{"compound": "Cu2GeSb2", "space_group": "I-42d", "method": "DFT-PBEsol", "volume per atom [Å³ per atom]": 22.7}
{"compound": "B2 TaRu", "system": "under 4.5 GPa pressure", "method": "r2SCAN-L", "volume per atom [Å³ per atom]": 15.7, "expt.": "TaRu (Pm-3m) at ambient pressure: volume 16.19 Å³/atom (diffraction)"}